| crystal | space group | case | theory | volume per atom [Å^3/atom] | expt. |
|---|---|---|---|---|---|
| CaCo3B2 | P6/mmm, #191 | - | DFT-PBE | 10.8 | - |
| Tm2Ru3Al | P63/mmc, #194 | - | DFT (r2SCAN) | 17.5 | - |
| CaZn2As2 | P-3m1 | at 2 GPa | DFT-PBEsol | 19.8 | CaZn2As2 (P-3m1) at ambient pressure: volume = 21.03 Å³/atom (diffraction) |
| Na2Ba2TeF4 | Cmmm, #65 | - | DFT (r2SCAN) | 20.9 | - |
| MnWO4 | P2/c, #13 | - | DFT-PBEsol | 11.2 | volume = 11.58 Å³/atom (diffraction) |
| NH4CuCl3 | P222 | - | r2SCAN+rVV10 | 14.5 | - |
| CdHgS2 | P-4m2 | - | DFT-PBEsol | 25.2 | - |
| AcPdGe | P-6m2 | - | DFT (r2SCAN) | 24.9 | - |